First-principles data

Cd2GeSiAs4 (I-4) by DFT-HSE06 -> calculated band gap 1.01 eV
NbSSe (No. 186), 2D slab, layer count 3 by WC -> density of states within about 0.2 eV of the Fermi level 0.900 states/eV per atom
ordered BeIn0.75Al1.25S4 (No. 81) by DD-RSH-CAM with spin-orbit coupling -> calculated band gap 4.28 eV
ordered CaTe0.25S0.75 (No. 221) by PET-OMAD-S (machine-learned potential) -> bulk modulus 53 GPa
ordered CdS0.5Se0.5 (No. 156) by DFT-PBEsol -> lattice constant a 4.215 Å, lattice constant c 6.883 Å
PdPtCu (I4mm) by DFT-r2SCAN -> density 14.50 g/cm³, energy above competing phases 17 meV/atom, cohesive energy 4.66 eV/atom, states at Fermi level 1.15 per eV per atom
AlBAs2 (P-4m2) by DFT-PBE -> bulk modulus 89 GPa
Ge2Sb2Te5 (No. 166) by r2SCAN+rVV10 -> density 6.28 g/cm³, cohesive energy 3.00 eV/atom [expt.: Ge2Sb2Te5 (phase not stated): density 6.15 g/cm³ (approximate)]
ordered In0.5Ga0.5P0.5As0.5 (No. 160) by DFT-PBEsol -> elastic constant C33 133.9 GPa, elastic constant C44 32.09 GPa, Poisson's ratio (Hill average) 0.271, Vickers hardness (empirical estimate) 5.510 GPa, longitudinal speed of sound in a polycrystal 4.808 km/s, transverse speed of sound in a polycrystal 2.697 km/s
MnOsAs (P-62m) by DFT-r2SCAN -> root-mean-square Fermi velocity 4.45 10⁵ m/s, excess of the majority spin's squared plasma frequency over the minority's -5.4 eV²
Ge2Pd2Sr (No. 139) by DFT-PBEsol -> density 7.62 g/cm³, states at Fermi level 0.56 per eV per atom
MnS2 (R-3m) by r2SCAN+rVV10 -> calculated band gap 0.46 eV [expt.: MnS2 (Pa-3): band gap 2.0 eV (approximate value quoted from Zhou et al.)]
MnO3Pr (No. 62) by r2SCAN+U (remark: 4f moments left out) -> largest atomic moment 3.44 μB, magnetisation 0.77 T, lead of parallel spins over the best other order 9 meV per magnetic atom
C3NbTa2 (No. 139) by DFT-r2SCAN -> lowest optical phonon at the zone centre (negative if imaginary) 137.0 cm⁻¹
naquite (FeSi), uniaxial strain ∥ [001]: -2% by GW (G₀W₀@PBE) (remark: doubtful: the step to a band edge, which was taken from another method's bands, may not hold here) -> calculated band gap 0.18 eV [expt.: unstrained FeSi (ε, B20, P213): band gap 0.06 eV]
CN7Ti8 (No. 65), +3% (001) biaxial strain, out-of-plane dimension fixed by DFT-r2SCAN -> mean distance to the nearest neighbour 2.125 Å, shortest distance from Ti to its first shell of neighbours 2.125 Å, longest distance from Ti to its first shell of neighbours 2.224 Å
Ru2Si2Y (No. 139) by a learned potential, quasi-harmonic to first order, on a structure that the potential relaxed and DFT didn't -> thermal expansion along c at 300 K by a learned potential 10.2 10⁻⁶/K
Ba2Bi4GeS10 (No. 135) by r2SCAN+rVV10 -> formation energy -0.96 eV/atom
TeO2 (P21/c) by rev-vdW-DF2 -> formation energy -1.10 eV/atom [expt.: TeO2 (P41212): formation enthalpy -322.7 kJ/mol]
RbCaI3 (Pnma) by r2SCAN+rVV10 -> magnetic moment 0.00 μB/atom
CaThTa2O8 (C2) by DFT-r2SCAN -> formation energy -3.49 eV/atom
HfScCo4Si4 (Cmmm) by SCAN -> density of states within about 0.4 eV of the Fermi level 0.439 states/eV per atom
AlF6Li2Na (No. 146) by DFT-HSE06 -> calculated band gap 10.25 eV
EuZnSi (P63/mmc) by DFT-PBEsol -> energy to lift an f electron into the empty bands, in the Hubbard-I limit 0.2 eV